Calculated properties

FeCrTeO6 (P42nm, tetragonal), evaluated at temperature T = 300 K; r2SCAN+U; lattice thermal conductivity within one 100 nm grain (a): 12 W/(m K); lattice thermal conductivity within one 100 nm grain (b): 12 W/(m K); lattice thermal conductivity within one 100 nm grain (c): 12 W/(m K)
CoB (Pnma); DFT-r2SCAN; bulk modulus: 326 GPa
Ba2CaV2Si4O14 (P1, triclinic); r2SCAN+U; bulk over shear modulus: 1.97; longitudinal sound speed: 5.71 km/s; transverse sound speed: 3.14 km/s; mean sound speed: 3.50 km/s; Debye temperature: 435 K; minimum lattice thermal conductivity: 1.2 W/(m K)
orthorhombic Y3Ge5(011)/monoclinic InGa3N4(010) [wurtzite (11-20)] junction; r2SCAN+rVV10 (remark: this method failed a lab check: work of separation); work of separation: 1.86 J/m²
ZnGa2Te3S (P1); r2SCAN+rVV10 shifted to the HSE06 gap; refractive index at 589 nm (at 53° from b): 3.11; refractive index at 589 nm (at 43° from b): 3.33; refractive index at 589 nm (at 44° from c): 3.43
Ag6SeSF2 (P1, triclinic); DFT-r2SCAN; bulk over shear modulus: 6.10; longitudinal sound speed: 2.81 km/s; transverse sound speed: 1.03 km/s; mean sound speed: 1.17 km/s; Debye temperature: 131 K; minimum lattice thermal conductivity: 0.39 W/(m K)
CsAgC2 (P4/mmm, tetragonal); DFT-r2SCAN (remark: without LO-TO splitting); highest zone-center phonon frequency: 2010 cm-1; vs experiment: CsAgC2 (P42/mmc): highest zone-centre phonon = 1965 cm⁻¹ (powder, Raman)
Mn5Fe3 (Cmmm); DFT-r2SCAN; states at the Fermi level: 0.54 per eV per atom
CsGdBeTe3 (Cmcm, orthorhombic); DFT-r2SCAN; bulk modulus: 21 GPa
Ba2Ru3O9 (I23, cubic); DFT-r2SCAN; cohesive energy: 5.27 eV/atom
Zr2TiS6 (C2/m); r2SCAN+rVV10; mean Bader charge (Zr): 2.17 e; mean Bader charge (Ti): 1.88 e; mean Bader charge (S): -1.04 e
C15H10F3NO2 (P21); r2SCAN+rVV10; field gradient Vzz (N): -10.9 ×10²¹ V/m²; field gradient's asymmetry (N): 0.76; quadrupole coupling size (N): 5.40 MHz; highest NQR line (N): 5.07 MHz
InOCl/BiClTe heterobilayer; r2SCAN+rVV10 with HSE06 band edges (remark: this method failed a lab check: barrier for holes); hole barrier from the lower sheet into the upper: 2.73 eV
In2GaBi (P21/m); r2SCAN+rVV10; permittivity at 633 nm (ε1): -35; permittivity at 633 nm (ε2): 24
NiAlS2 (I-42d, tetragonal), Pt_Ni center, dopant: Pt, 25%; LAK (remark: doubtful: the cells may differ in a second way, such as a distortion that only some of them made, so their differences needn't come from the stated change); density of states within about 0.4 eV of the Fermi level: 0.205 states/eV per atom; spin polarisation near the Fermi level: -94.29 %; largest spin moment on one atom: 1.097 μB
amorphous (SiO2)0.79(TiO2)0.16(MgO)0.05; r2SCAN+rVV10 (remark: a learned potential made the glass; this method failed its lab check; its conductivities tend to be low); Allen-Feldman thermal conductivity (100 K): 0.453 W/(m K); Allen-Feldman thermal conductivity (150 K): 0.616 W/(m K); Allen-Feldman thermal conductivity (200 K): 0.727 W/(m K); Allen-Feldman thermal conductivity (250 K): 0.807 W/(m K); Allen-Feldman thermal conductivity (400 K): 0.950 W/(m K); Allen-Feldman thermal conductivity (500 K): 1.00 W/(m K)
CaSn3F12 (P21); DFT-r2SCAN; density: 3.83 g/cm³; energy above competing phases: 8 meV/atom; cohesive energy: 4.36 eV/atom
Mg3ZnS4 (P-43m, cubic); G0W0@r2SCAN (with r2SCAN's spin-orbit coupling added); calculated least direct gap by G0W0 with spin-orbit coupling: 4.91 eV; calculated excess of the least direct gap over the band gap by G0W0 with spin-orbit coupling: 0.00 eV
NdMgGa (P-62m); DFT-r2SCAN; plasmonic quality −ε1/ε2 at 633 nm: 0.09; sunlight absorbed by an opaque piece: 41 %; daylight through a 10 nm film: 19 %; width of hyperbolic range: 0.00 eV; mean interband ε2 from 800 to 2500 nm: 37
BaAgZn2Ga (Imm2), at 4 GPa; DFT-r2SCAN; lowest optical phonon at the zone centre (negative if imaginary): 42.77 cm⁻¹
Al2GeTe (I-42d, tetragonal), evaluated at temperature T = 300 K; r2SCAN+rVV10; median free path (heat carriers): 380 nm; median speed (heat carriers): 2.5 km/s; median lifetime (heat carriers): 140 ps
Cs2KSn2F7 (C2/m); DFT-HSE06; calculated least direct gap: 4.52 eV; calculated band gap with spin-orbit coupling: 4.27 eV; calculated least direct gap with spin-orbit coupling: 4.50 eV
NdPtAl (Pnma, orthorhombic); DFT-r2SCAN; formation energy: -1.14 eV/atom
Cl_i at the C49-TiSi2(131)/Si(111) interface, 1.3 x 10^14 cm^-2; DFT-HSE06 (remark: another sort of site lies lower; a lone dopant may differ; an idealized interface; the same calculation in r2SCAN failed its lab check); segregation energy (from the interior of Si): -2.36 eV; segregation energy (from the interior of C49-TiSi2): -5.67 eV; partition energy (inside C49-TiSi2 less inside Si): 3.31 eV; shift of the electron barrier (doped less clean): -0.47 eV